Crystal, Space group, System, lab value, Method, Remark, Cell volume per atom [Å³/atom]
TiAlLaSrO₆, No. 216, -, -, DFT (r2SCAN), -, 11.3
cubic niobium carbide, -, -, volume 11.16 Å³/atom (diffraction), rVV10, -, 11.5
CoGeF₆, No. 148, -, -, r2SCAN+U, -, 11.9
rubidium lead bromide (RbPbBr₃), No. 63, -, -, r2SCAN+rVV10, -, 35.4
Cu₂BiTe₃, No. 9, -, -, r2SCAN+rVV10, -, 28.9
AlGaInTe₃, No. 8, -, -, PET-MAD-S 1.6+D3(BJ) (machine-learned potential), -, 32.3
Ta3Ru, Pm-3n, -, -, DFT (PBEsol), -, 16.6
Cd₂BaO₃, No. 71, -, -, hybrid DFT (HSE06), -, 16.0
AgAu₃, No. 25, at 3 gigapascals, -, r2SCAN+SOC, -, 17.0
CGeSi₆, No. 38, -, -, PET-OMat-S (machine-learned potential), -, 17.9
La6IrO12, R-3, -, -, r2SCANh, -, 15.9
AgNi2VS4, P-42m, +2.4% uniaxial strain along [110], -, DFT (r2SCAN), -, 20.8
PtNi₂Ti, No. 63, -, -, DFT (r2SCAN), -, 12.7
CuAuCa₄, No. 97, -, -, hybrid DFT (HSE06), -, 30.1
Ba2CuAgSb2, P-6m2, -, -, r2SCAN+rVV10, -, 30.1
Y2Ni3ZnSn4, P-4m2, -, -, DFT (r2SCAN), -, 19.6
VTeSe, P2/m, -, -, BEEF-vdW, doubtful: it relaxed to a cell whose proportions differ from the given one's by over 8%, 24.4
Ti₆C₃N₂, No. 12, -, -, DFT (r2SCAN), -, 10.8
CdGe₀.₇₅Si₀.₂₅As₂, No. 122, random substitutional alloy, -, r2SCAN+rVV10, -, 24.6
Sn₂SrBaSe₄, No. 10, -, -, r2SCAN+rVV10, -, 30.4
α-cristobalite silica, No. 92, -, "volume 14.36 Å³/atom (301 K, diffraction)", DFT (PBEsol), -, 14.6
AuCuNiSr, No. 6, periodic 1/1 multilayer, -, PET-OMat-S (machine-learned potential), -, 21.3
SnGeSi, No. 12, under biaxial strain of -1.6% in the (100) plane, -, BEEF-vdW, -, 26.0
orthorhombic VCaO₃, -, -, -, DFT (PBEsol), doubtful, 10.5
MoTiSi₂, No. 26, -, -, DFT (r2SCAN), -, 14.3
rhombohedral CaC₆, -, -, -, DFT (r2SCAN), -, 10.3
stannite silver zinc tin sulfide, -, -, -, DFT (r2SCAN), -, 22.9
rubidium hexafluorobismuthate (RbBiF₆), No. 132, -, RbBiF6 (R-3): volume 16.93 Å³/atom (diffraction), DFT (r2SCAN), -, 19.3
RbPdF6, R-3m, -, -, optPBE-vdW, -, 16.2
Na2TiV2Se6, P-1, -, -, DFT (r2SCAN), -, 22.2
In₄GeSb₂Se, No. 121, -, -, PET-MAD-S 1.6 (machine-learned potential), -, 32.2
Sc₂Ba₂Sb₂S, No. 139, -, -, r2SCAN+rVV10, -, 30.2